Simulation summary

Q: What does r2SCAN meta-GGA give for Ge2IrNiY (space group I-4m2)?
A: The calculated bandgap is 0.00 eV.

Q: What does r2SCAN meta-GGA give for Fe6Ta6Ti (space group R-3m)?
A: The calculated bandgap is 0.00 eV.

Task: estimate the DD-r2SCANH with spin-orbit coupling result for orthorhombic antiperovskite Ba3OSi.
Answer: calculated bandgap 0.67 eV
In experiments on it, the band gap is 0.62 eV (orthorhombic inverse perovskite, ceramic, 300 K, diffuse reflectance).

Task: estimate the r2SCAN+rVV10 result for Ba2F2Sb3Sr4 (space group I4/mmm).
Answer: calculated bandgap 0.00 eV

Task: estimate the HSE06 hybrid DFT result for O6P2Sr (space group P21).
Answer: calculated bandgap 7.67 eV
Experimentally, O6P2Sr (amorphous) has an optical gap of 6.8 eV (VUV transmission edge).

Q: What does HSE06 hybrid DFT give for FrGdMo2O8 (space group P2/c)?
A: The calculated bandgap is 5.07 eV.

Task: estimate the HSE06 hybrid DFT result for PdPtSn2Ti2 (space group Pm).
Answer: calculated bandgap 0.92 eV

Task: estimate the HSE06 hybrid DFT result for CuSn4 (space group P3121).
Answer: calculated bandgap 0.00 eV

Q: What does HSE06 hybrid DFT give for CuNbPt2 (space group P4/mmm)?
A: The calculated bandgap is 0.00 eV.

Q: What does optPBE-vdW give for CaAl2Sb (space group P4/mmm)?
A: The calculated bandgap is 0.00 eV.

Q: What does HSE06 hybrid DFT give for Br8Co2CsK (space group P-1)?
A: The calculated bandgap is 2.15 eV.

Q: What does HSE06 hybrid DFT give for As2TeSe2 (space group R3m)?
A: The calculated bandgap is 0.86 eV.
Experimentally, As2TeSe2 (amorphous) has an optical gap of 1.01 eV (optical absorption edge).

Task: estimate the HSE06 hybrid DFT result for Eu4NiO12Re2 (space group R3m).
Answer: calculated bandgap 0.28 eV

Q: What does HSE06 hybrid DFT give for CsI3Mg (space group P63/mmc)?
A: The calculated bandgap is 4.05 eV.
In experiments on it, the band gap is 4.8 eV (CsNiCl3 type, approximate value).

Task: estimate the r2SCAN meta-GGA result for EuZn7Ni8(CN)32 (space group I-42m).
Answer: calculated bandgap 0.53 eV

Q: What does DD-PBE0 give for BrCl4IRb2Th (space group Cm) (on the lattice of Cs2ThCl4IBr)?
A: The calculated bandgap is 7.15 eV.

Task: estimate the HSE06 hybrid DFT result for PbSn2SSe2 (space group P-3m1).
Answer: calculated bandgap 0.00 eV

Task: estimate the HSE06 hybrid DFT result for SrTeO3 (space group P21/c).
Answer: calculated bandgap 5.09 eV

Q: What does r2SCAN meta-GGA give for O4ScV (space group P21)?
A: The calculated bandgap is 2.07 eV.
Measurements on O4ScV (I41/amd) find an optical gap of 3.49 eV (77 K, lowest band of the luminescence excitation spectrum).

Q: What does HSE06 hybrid DFT give for In2SSe2 (space group I41md)?
A: The calculated bandgap is 2.35 eV.

Task: estimate the HSE06 hybrid DFT result for Cl7Cs2RbSr2 (space group I4/mmm).
Answer: calculated bandgap 6.18 eV

Task: estimate the DD-r2SCANH result for CO2 (space group P42/mnm) (at 0.5 GPa).
Answer: calculated bandgap 11.84 eV

Task: estimate the HSE06 hybrid DFT result for a random alloy of YTi0.25Al0.75O3 (space group Pnma).
Answer: calculated bandgap 2.52 eV

Task: estimate the HSE06 hybrid DFT result for CuKSTe2Zr (space group Cmcm).
Answer: calculated bandgap 0.30 eV

Q: What does HISS give for CSi6Sn (space group Pm) (remark: doubtful: the cell isn't fully relaxed)?
A: The calculated bandgap is 0.00 eV.

Q: What does DD-RSH-CAM give for 2H-CSi (+4.5% shear strain between [11-20] and [1-100])?
A: The calculated bandgap is 3.29 eV.
When unstrained CSi (P63mc) is measured, the band gap is 3.33 eV (optical).

Q: What does HSE06 hybrid DFT give for PON (space group Cc)?
A: The calculated bandgap is 6.84 eV.

Q: What does HSE06 hybrid DFT give for Al3InN3Sb (space group Cm)?
A: The calculated bandgap is 0.00 eV.

Task: estimate the r2SCAN meta-GGA result for Hf3InZn2 (space group P4/mmm) (+0.5% uniaxial strain along [001]).
Answer: calculated bandgap 0.00 eV

Task: estimate the r2SCAN+rVV10 result for AgCl4ITl2 (space group P2/m).
Answer: calculated bandgap 1.68 eV

Q: What does HSE06 hybrid DFT give for BaCl6LaLi (space group P-31c)?
A: The calculated bandgap is 6.57 eV.

Q: What does HSE06 hybrid DFT give for Hf2N2O (space group P1)?
A: The calculated bandgap is 3.07 eV.